tetragonal Ag2 Mg1 Se4 Ti1 (#82); r2SCAN+D3(BJ); volume: 25.6 Å³ per atom
tetragonal F1 Mg2 N1 (#141); r2SCAN meta-GGA; volume: 10.9 Å³ per atom; vs lab value: volume = 11.00 Å³/atom (diffraction)
monoclinic Cr1 Te4 Ti1 V1 (#8); r2SCAN meta-GGA; volume: 25.3 Å³ per atom
monoclinic Cu2 Ge1 S3 Se1 Zn1 (#8); SevenNet-l3i5 (machine-learned potential); volume: 19.9 Å³ per atom